Calculated properties

Task: estimate the PBEsol+DMFT result for FeIr3 (P4/mmm) (+3.6% biaxial strain in the (110) plane, other dimensions held).
Answer: electronic heat capacity coefficient γ 21.280 mJ/(mol K²)

Experimentally, NbSe2 (P63/mmc) has a Sommerfeld coefficient of 19.08 mJ/(mol K²) (from 0.6 to 10 K, by relaxation calorimetry, on a single crystal).
Q: What does PBEsol+DMFT give for 1T-niobium diselenide (NbSe2) (P-3m1)?
A: The electronic heat capacity coefficient γ is 4.725 mJ/(mol K²).

Task: estimate the PBEsol+DMFT result for cubic Sc2IrNi (Fm-3m).
Answer: electronic heat capacity coefficient γ 5.708 mJ/(mol K²)

Task: estimate the PBEsol+DMFT result for tetragonal CoPtNi3Al5 (P4mm) (P4mm ordered phase, 18% dissimilar pairs).
Answer: electronic heat capacity coefficient γ 10.50 mJ/(mol K²)

Q: What does PBEsol+DMFT give for Na2RhSbSe4 (P2/m) (1 + 1 superlattice)?
A: The electronic heat capacity coefficient γ is 0.656 mJ/(mol K²).

Q: What does PBEsol+DMFT give for monoclinic WVN (C2/m)?
A: The electronic heat capacity coefficient γ is 5.121 mJ/(mol K²).

Task: estimate the PBEsol+DMFT result for the (1 1 0) tetragonal WCrB2 surface (I41md) (4.3-Å-thick slab).
Answer: electronic heat capacity coefficient γ 6.524 mJ/(mol K²)

Task: estimate the PBEsol+DMFT result for tetragonal YCo2Si2 (I4/mmm).
Answer: electronic heat capacity coefficient γ 7.785 mJ/(mol K²)

Task: estimate the PBEsol+DMFT result for trigonal Hf3Zr2VN6 (P3m1) (under biaxial strain of +1% in the (0001) plane).
Answer: electronic heat capacity coefficient γ 32.28 mJ/(mol K²)

Q: What does PBEsol+DMFT give for the (0 1 0) orthorhombic Pd3Te2 surface (Ibam) (5.5-Å-thick slab)?
A: The electronic heat capacity coefficient γ is 11.005 mJ/(mol K²).

Q: What does PBEsol+DMFT give for ScRuP (P-62m)?
A: The electronic heat capacity coefficient γ is 2.340 mJ/(mol K²).

Q: What does PBEsol+DMFT give for orthorhombic ErCoAg (Imma) (constrained to the ErCoZn lattice)?
A: The electronic heat capacity coefficient γ is 7.791 mJ/(mol K²).

Task: estimate the PBEsol+DMFT result for tetragonal CrPt4 (I4/m) (constrained to the CrRh4 lattice).
Answer: electronic heat capacity coefficient γ 22.815 mJ/(mol K²)

Q: What does PBEsol+DMFT give for TiWS2Te2 (P-6m2)?
A: The electronic heat capacity coefficient γ is 7.338 mJ/(mol K²).

Q: What does PBEsol+DMFT give for orthorhombic Ba2Mn2FeCoP4 (C222) (pressurized to 3 GPa)?
A: The electronic heat capacity coefficient γ is 22.29 mJ/(mol K²).

Task: estimate the PBEsol+DMFT result for hexagonal Hf2TiS3 (P-62c).
Answer: electronic heat capacity coefficient γ 1.212 mJ/(mol K²)

Task: estimate the PBEsol+DMFT result for trigonal TiSeTe (P3m1).
Answer: electronic heat capacity coefficient γ 3.177 mJ/(mol K²)

Task: estimate the PBEsol+DMFT result for trigonal Zr2TiVS8 (P-3m1) (pressurized to 4 GPa).
Answer: electronic heat capacity coefficient γ 34.46 mJ/(mol K²)

Task: estimate the PBEsol+DMFT result for Pt2Ni9Ge (P4/mmm).
Answer: electronic heat capacity coefficient γ 101.87 mJ/(mol K²)

Q: What does PBEsol+DMFT give for tetragonal NiCo4Ga3 (P4/mmm)?
A: The electronic heat capacity coefficient γ is 51.264 mJ/(mol K²).

Q: What does PBEsol+DMFT give for tetragonal YPd2P2 (P4/mmm)?
A: The electronic heat capacity coefficient γ is 5.095 mJ/(mol K²).

Q: What does PBEsol+DMFT give for a (001)-oriented film of Mn4Al3 (t_film ≈ 10 Å, surface ∥ parent {100}_cubic)?
A: The electronic heat capacity coefficient γ is 30.639 mJ/(mol K²).

Experiment gives Ti (P63/mmc) a Sommerfeld coefficient of 3.4 mJ/(mol K²) (low-temperature calorimetry).
Task: estimate the PBEsol+DMFT result for orthorhombic titanium (Ti) (Ibam).
Answer: electronic heat capacity coefficient γ 3.440 mJ/(mol K²)

Q: What does PBEsol+DMFT give for LaCo2Ge2 (I4/mmm)?
A: The electronic heat capacity coefficient γ is 12.520 mJ/(mol K²).

Task: estimate the PBEsol+DMFT result for Sc3Ru2Co (Cmmm).
Answer: electronic heat capacity coefficient γ 10.884 mJ/(mol K²)

Q: What does PBEsol+DMFT give for cubic Cr2Ir (Fd-3m)?
A: The electronic heat capacity coefficient γ is 6.600 mJ/(mol K²).

Task: estimate the PBEsol+DMFT result for tetragonal Ba2PdAgC (P4/mmm).
Answer: electronic heat capacity coefficient γ 6.475 mJ/(mol K²)

Task: estimate the PBEsol+DMFT result for hexagonal VPtAl (P63/mmc).
Answer: electronic heat capacity coefficient γ 26.202 mJ/(mol K²)

Task: estimate the PBEsol+DMFT result for orthorhombic TiV3S8 (Immm).
Answer: electronic heat capacity coefficient γ 29.74 mJ/(mol K²)

Task: estimate the PBEsol+DMFT result for Ni2HfGe2 (I4/mmm).
Answer: electronic heat capacity coefficient γ 6.160 mJ/(mol K²)

Task: estimate the PBEsol+DMFT result for tetragonal TiInSb (P4/nmm).
Answer: electronic heat capacity coefficient γ 9.006 mJ/(mol K²)

Q: What does PBEsol+DMFT give for tetragonal La2PdNi3As4 (P-4m2)?
A: The electronic heat capacity coefficient γ is 10.98 mJ/(mol K²).